Task: estimate the PBEsol result for Na2ZnGe [No. 216].
Answer: heat of formation -0.01 eV per atom

Q: What does PBEsol give for Li3Sb [Fm-3m] (at 1.5 GPa)?
A: The modulus of rigidity (Hill average) is 31.12 GPa, the Hill-averaged Young's modulus is 73.96 GPa, the c11 is 56.51 GPa, the c12 is 31.09 GPa and the c44 is 55.78 GPa.

Q: What does r2SCAN+U give for Mg4MnO5 [No. 166]?
A: The μ_0M is 0.00 T and the magnetic energy difference ΔE = E_other − E_FM (lowest-energy other order) is -55 meV per magnetic atom.

Q: What does PBE give for Zr2Ni2InSb [No. 115]?
A: The magnetic moment per atom is 0.00 Bohr magnetons per atom.

Q: What does r2SCAN+rVV10 give for KTh2Se6 [Immm]?
A: The solar absorptivity of a planar surface is 63 %, the negative of the ratio of the real to the imaginary part of the permittivity at 633 nm is 0.00, the spectral reflectance at 633 nm is 34 % and the 633 nm reflectivity contrast between light polarizations is 38 points.

Measurements on Ca3Ga2Si3O12 (Ia-3d) find a volume of 10.85 Å³/atom (diffraction).
Task: estimate the r2SCAN result for Ca3Ga2Si3O12 [No. 230].
Answer: cell volume per atom 10.8 A^3/atom

Q: What does PBE give for CaCu5 [No. 191]?
A: The cell volume per atom is 15.3 A^3/atom.

Task: estimate the PBEsol result for TiVC2 [No. 123].
Answer: K_0 296 GPa